rhombohedral Hf₄TiCN₄ (R3m) by SevenNet-0 (machine-learned potential) → shear modulus (Hill average) 107.9 GPa, Young's modulus (Hill average) 284.9 GPa, elastic constant C11 402.9 GPa, elastic constant C12 187.2 GPa, elastic constant C13 206.5 GPa, elastic constant C33 370.4 GPa; vs lab value: Hf4TiCN4 (alloy, Fm-3m): Young's modulus 410 GPa (sound velocity)
cubic ordered Cd₀.₇₅Hg₀.₂₅Te (P4̄3m) by PET-OMAD-S (machine-learned potential) → shear modulus (Hill average) 12.49 GPa, Young's modulus (Hill average) 33.94 GPa, highest zone-centre vibration of the computed cell 147.5 cm⁻¹, energy of mixing from CdTe and HgTe in the F-43m structure 2.424 meV/atom, Poisson's ratio (Hill average) 0.359, longitudinal speed of sound in a polycrystal 2.994 km/s
delafossite copper gallium oxide by DFT (PBEsol) → shear modulus (Hill average) 61.74 GPa, Young's modulus (Hill average) 164.9 GPa, elastic constant C11 243.3 GPa, elastic constant C12 87.05 GPa, elastic constant C13 107.1 GPa
trigonal AuCuAl₂ (P3m1) by PET-MAD-S 1.6 (machine-learned potential) → shear modulus (Hill average) 34.38 GPa, Young's modulus (Hill average) 92.94 GPa, elastic constant C11 127.4 GPa, elastic constant C12 75.80 GPa, elastic constant C13 90.68 GPa, elastic constant C33 204.9 GPa